Simulation summary

formula & space group & case & functional & remark & highest zone-center phonon [cm⁻¹] & experimental value \\
\hline
LaLuCu$_{2}$O$_{2}$Se$_{2}$ & P4mm & -1.6% uniaxial deformation along [100] & DFT (r2SCAN) & without LO-TO splitting & 504 & - \\
Fe$_{2}$As$_{2}$O$_{7}$ & C2/m & - & PET-OMat-S (machine-learned potential) & doubtful: it relaxed to a cell whose proportions differ from the given one's by over 8%; without LO-TO splitting & 931 & - \\
Pb$_{6}$SnSe$_{7}$ & I4/mmm & - & SevenNet-0 (machine-learned potential) & without LO-TO splitting & 130 & - \\
Zr$_{3}$N & P6$_{3}$22 & - & hybrid DFT (HSE06) & without LO-TO splitting & 505 & - \\
LaAg$_{2}$Al$_{2}$ & I4/mmm & - & DFT (r2SCAN) & without LO-TO splitting & 336 & - \\
Hf$_{2}$(AsO$_{4}$)$_{2}$(SO$_{4}$) & Cc & - & DFT (r2SCAN) & has imaginary modes; without LO-TO splitting & 1204 & - \\
NaGaAs & C2/m & at 3 GPa & DFT (PBEsol) & without LO-TO splitting & 273 & - \\
Zn$_{4}$NiAu & P4/mmm & fixed Pt$_{4}$NiAu cell & hybrid DFT (HSE06) & without LO-TO splitting & 205 & - \\
ordered Si$_{0.5}$Ge$_{0.5}$ & Cm & - & DFT (r2SCAN) & without LO-TO splitting & 484 & Si0.5Ge0.5 (diamond-type random alloy, Fd-3m): highest zone-centre phonon 490 cm⁻¹ (film, 300 K, Raman scattering) \\
Li$_{3}$ReO$_{4}$ & Imm2 & - & MACE-MPA-0+D3(BJ) (machine-learned potential) & without LO-TO splitting & 902 & - \\
NiCoO2 & R-3m & +2.4% biaxial strain in the (0001) plane & rigid-ion Morse (force field) & without LO-TO splitting & 799 & - \\
K2AgIrCl6 & P-3m1 & - & DFT (r2SCAN) & without LO-TO splitting & 318 & - \\
PdNi$_{2}$BiIn$_{6}$ & Pm & - & SevenNet-0 (machine-learned potential) & without LO-TO splitting & 196 & - \\
TiAlSi & P3$_{2}$12 & - & DFT (PBEsol) & without LO-TO splitting & 384 & - \\
RbTlMgF$_{4}$ & I4mm & - & DFT (r2SCAN) & without LO-TO splitting & 443 & - \\
InGa$_{5}$BAs$_{7}$ & R3m & +3% uniaxial deformation along [0001] & DFT (PBEsol) & without LO-TO splitting & 592 & - \\